1. TiW3 (P4/mmm, #123): PBEsol+DMFT electronic heat capacity coefficient γ 6.728 mJ/(mol K²)
2. YB4 (P4/mbm): DFT (r2SCAN) energy above hull 0.0 meV/atom, cohesive energy 6.44 eV/atom, states at Fermi level 0.10 per eV per atom, unenhanced Sommerfeld coefficient 1.15 mJ/(mol K²), density 4.33 g/cm³ [measured: Sommerfeld coefficient = 1.45 mJ/(mol K²) (tetragonal, single crystal, specific heat), density = 4.36 g/cm³ (tetragonal, theoretical density)]
3. Ti2O(PO4)2 (C2/m, #12): DFT (r2SCAN) vibrational entropy (50 K) 8 J/(mol K), vibrational entropy (100 K) 38 J/(mol K), vibrational entropy (200 K) 116 J/(mol K), vibrational entropy (298 K) 190 J/(mol K), vibrational entropy (600 K) 363 J/(mol K), vibrational entropy (1000 K) 514 J/(mol K)
4. Li2PdAl (F-43m, #216): DFT (r2SCAN) energy above hull 11 meV/atom, cohesive energy 3.23 eV/atom, states at Fermi level 0.35 per eV per atom, unenhanced Sommerfeld coefficient 3.28 mJ/(mol K²), density 4.38 g/cm³
5. YNiSiN (P4/nmm, #129): PET-OMAD-S (machine-learned potential) lowest optical phonon at the zone centre (negative if imaginary) 131.3 cm⁻¹, mean linear thermal expansion coefficient at 300 K 9.922 10⁻⁶/K, mean Grüneisen parameter at 300 K 1.771, heat capacity at constant pressure at 300 K 83.88 J/(mol K), entropy at 298.15 K 89.12 J/(mol K)
6. MgCdGe2As4 (I-4): r2SCAN+rVV10 isochoric heat capacity (50 K) 60.8 J/(mol K), isochoric heat capacity (100 K) 120.0 J/(mol K), isochoric heat capacity (200 K) 171.2 J/(mol K), isochoric heat capacity (298 K) 185.6 J/(mol K), isochoric heat capacity (600 K) 196.0 J/(mol K), isochoric heat capacity (1000 K) 198.4 J/(mol K)
7. NbPtSi (P-62m): DFT (r2SCAN) energy above hull 50 meV/atom, cohesive energy 6.40 eV/atom, states at Fermi level 0.59 per eV per atom, unenhanced Sommerfeld coefficient 4.17 mJ/(mol K²), density 11.49 g/cm³, formation energy with spin-orbit coupling -0.804 eV/atom
8. ScTi5N4 (C2/m): r2SCAN, harmonic ratio of the lowest phonon gap's upper edge to its lower (1 if there is no gap) by r2SCAN 1.16, zero-point energy by r2SCAN 69.5 meV per atom, vibrational entropy at 298 K by r2SCAN 162 J/(mol K)
9. amorphous Sb19Te47S34: r2SCAN+rVV10 (remark: a learned potential made the glass) vibrational entropy at 300 K 5.33 k_B per atom, zero-point energy 24.5 meV/atom
10. MgRhCu2 (I-4m2, #119): DFT (r2SCAN) energy above hull 84 meV/atom, cohesive energy 3.88 eV/atom, states at Fermi level 0.41 per eV per atom, unenhanced Sommerfeld coefficient 3.92 mJ/(mol K²), density 7.94 g/cm³
11. distrontium copper trioxide (Sr2CuO3) (Immm, #71), +1.2% biaxial strain in the (001) plane: PBEsol+DMFT electronic heat capacity coefficient γ 2.568 mJ/(mol K²)
12. SrCa3Au (Pm-3m): DFT (r2SCAN) energy above hull 38 meV/atom, cohesive energy 2.66 eV/atom, states at Fermi level 0.55 per eV per atom, unenhanced Sommerfeld coefficient 6.45 mJ/(mol K²), density 3.35 g/cm³, formation energy with spin-orbit coupling -0.375 eV/atom
13. Ba2Au3Ga4Ge (P-4m2, #115): DFT (r2SCAN) energy above hull 16 meV/atom, cohesive energy 3.55 eV/atom, states at Fermi level 0.50 per eV per atom, unenhanced Sommerfeld coefficient 11.8 mJ/(mol K²), density 8.89 g/cm³, formation energy with spin-orbit coupling -0.601 eV/atom
14. Ca5Sn3H (I4/mcm, #140): DFT (r2SCAN) energy above hull 0.0 meV/atom, cohesive energy 3.27 eV/atom, states at Fermi level 0.64 per eV per atom, unenhanced Sommerfeld coefficient 13.59 mJ/(mol K²), density 3.72 g/cm³, formation energy with spin-orbit coupling -0.771 eV/atom
15. BaSn5 (P6/mmm, #191): PBEsol with spin–orbit coupling superconducting gap 0.50 meV, gap spread 38 %, London penetration depth 44 nm, coherence length 220 nm, Sommerfeld coefficient with phonon enhancement 11 mJ/(K² mol of formula units), states of both spins at Fermi level 0.43 per eV per atom [measured: Sommerfeld coefficient = 10.8 mJ/(mol K²) (roughly, down to 0.4 K, by relaxation calorimetry, on a single crystal)]
16. Sr2Ru5B4 (Fmmm, #69): DFT (r2SCAN) energy above hull 94 meV/atom, cohesive energy 5.71 eV/atom, states at Fermi level 0.55 per eV per atom, unenhanced Sommerfeld coefficient 14.3 mJ/(mol K²), density 7.55 g/cm³